Calculated properties

r2SCAN+rVV10 predicts that triclinic C2H6N4S in P-1, triclinic has an atomic volume of 10.4 Å³ per atom. Experimentally, it has a volume of 10.90 Å³/atom (100 K, diffraction).

r2SCAN gives Sr2YScS4 in P2/m an atomic volume of 22.8 Å³ per atom.

r2SCAN+rVV10 gives rhombohedral Ba8AsP3Br4 in R-3m, rhombohedral an atomic volume of 37.1 Å³ per atom.

r2SCAN gives MnCo2Zn in Imm2 an atomic volume of 12.2 Å³ per atom.

vdW-DF3-opt1 gives rhombohedral CaZnO2 in R-3m, rhombohedral an atomic volume of 15.7 Å³ per atom.

r2SCAN+rVV10 gives monoclinic Cs2Hg3I8 in Cm, monoclinic an atomic volume of 44.6 Å³ per atom. Experimentally, Cs2Hg3I8 (Cm) has a volume of 45.23 Å³/atom (294 K, diffraction).

MS2 predicts that LiScRhSb in F-43m has an atomic volume of 16.3 Å³ per atom.

MACE-MPA-0+D3(BJ) (machine-learned potential) gives trigonal GaAlNP in P3m1, trigonal an atomic volume of 15.3 Å³ per atom.